With SOGGA, we obtain for Pt$_{4}$Rh$_{2}$NiAl$_{7}$ in C2/m (remark: doubtful: it includes the strain energy of another functional's geometry) a formation energy from the elements of -0.93 eV atom⁻¹.
With r²SCAN, we obtain for YAgIn in P$\bar{6}$m2 a formation energy from the elements of -0.50 eV atom⁻¹.
With r²SCAN, we obtain for LiCu$_{4}$S$_{4}$ in P$\bar{3}$m1 a formation energy from the elements of -0.50 eV atom⁻¹.
With PET-OMat-S (machine-learned potential), we obtain for Rh2CoNiAl4 in R-3m a formation energy from the elements of -0.81 eV atom⁻¹.
Calculations on Sc$_{2}$PBi in R$\bar{3}$m with PBEsol yield a formation energy from the elements of -1.13 eV atom⁻¹.
Calculations on AgLa3Y2 in P4/mmm with SevenNet-0 (machine-learned potential) yield a formation energy from the elements of -0.07 eV atom⁻¹.
Calculations on Rb$_{2}$SeBr$_{6}$ in Fm$\bar{3}$m with r2SCAN+rVV10 yield a formation energy from the elements of -1.06 eV atom⁻¹.
With r²SCAN, we obtain for Nd2CoC in Immm a formation energy from the elements of -0.19 eV atom⁻¹.
Calculations on V3Ni4Pt2 in Immm with r²SCAN yield a formation energy from the elements of -0.35 eV atom⁻¹.
Calculations on CaRh$_{2}$Al in P4/mmm with r²SCAN yield a formation energy from the elements of -0.68 eV atom⁻¹.
With HSEsol, we obtain for BaMg$_{16}$Zn$_{15}$Te$_{32}$ in F222 a formation energy from the elements of -0.81 eV atom⁻¹.
Calculations on D019 yttrium trialuminide with PBEsol yield a formation energy from the elements of -0.45 eV atom⁻¹. Experiment gives it a formation enthalpy of -186 kJ/mol, or -0.481 eV per atom (at 298 K, by high-temperature Calvet calorimetry).
With WC, we obtain for Sr$_{2}$AuHg$_{3}$ in Imm2 a formation energy from the elements of -0.64 eV atom⁻¹.
With TM, we obtain for Y$_{2}$SbTe in P4/mmm a formation energy from the elements of -1.37 eV atom⁻¹.
With PBEsol, we obtain for ScRuCuSn in F-43m a formation energy from the elements of -0.37 eV atom⁻¹.
With r²SCAN, we obtain for a random alloy of Cr1.5Nb0.5B3 in Cmcm a formation energy from the elements of -0.43 eV atom⁻¹.